CsTh₂S₆ (space group Imm2) by r2SCAN+rVV10 -> magnetic moment 0.0 μB per atom
ordered Ba₀.₅Ca₀.₅Si (space group Pmmn) by GGA-PBE -> ρ 3.52 g/cc, formation energy ΔE_cp relative to the most competing phases 15 meV atom⁻¹, cohesive energy E_c 3.71 eV atom⁻¹, density of states at the Fermi level 0.37 per eV per atom
A15 trivanadium silicide, at 3 GPa by GGA-PBE -> calculated band-gap energy 0.0 eV [experiment: V3Si (Pm-3n) at ambient pressure: band gap 0 eV (a metal, no gap)]
boron nitride (space group Fmm2), at 2 GPa by rev-vdW-DF2 -> maximum first-shell B–neighbour separation r_max 1.448 Å, relative volume change -4.768 %
RbBaFe₄As₄ (space group P4/mmm) by r²SCAN -> formation energy from the elements -0.5 eV atom⁻¹
Al₃P₂N (space group Cmc2₁) by r²SCAN (remark: doubtful) -> m_e* 0.36 m_e
Heusler LiAg₂Sn by PET-MAD-S 1.6 (machine-learned potential) -> V/N 18 Å³/atom [experiment: volume 17.90 Å³/atom (293 K, diffraction)]
YMg (space group Pm3̄m), at the lattice parameters of YZn by optB88-vdW -> calculated band-gap energy 0.0 eV
NaLi₂GaP₂ (space group I4̄2d) by HSEsol -> V/N 18 Å³/atom
K₂Ba₂OTe₂ (space group I4/mmm) by r²SCAN -> ρ 4.07 g/cc, formation energy ΔE_cp relative to the most competing phases 55 meV atom⁻¹, cohesive energy E_c 3.77 eV atom⁻¹
SrLaPt₂Sb₂ (space group P6̄m2) by r²SCAN -> ρ(300 K) 37 μΩ cm
Eu3Pd4Si4 (space group Immm) by r²SCAN -> rigidity modulus 40 GPa, Young's modulus E 106 GPa
Pd₃CuH₂ (space group P4̄m2) by GGA-PBEsol -> ω_log 20.7 meV, twice the first moment of the Eliashberg function α²F(ω) 702 meV²
Li₄SrN₂ (space group Pmmm) by r²SCAN -> V/N 14 Å³/atom
AgMg₂GaS₄ (space group Pmn2₁) by SevenNet-l3i5 (machine-learned potential) -> modulus of rigidity (Hill average) 18.71 GPa, E_VRH 50.49 GPa, Poisson's ratio (Voigt–Reuss–Hill average) 0.349, polycrystalline longitudinal sound velocity 4.986 km s⁻¹, S-wave velocity of the polycrystalline material 2.399 km s⁻¹, Debye temperature derived from elastic moduli 283.9 K
Mg2RuH6 (space group Fm-3m), (111) surface by r2SCAN+rVV10 -> E_vac − E_VBM 5.6 eV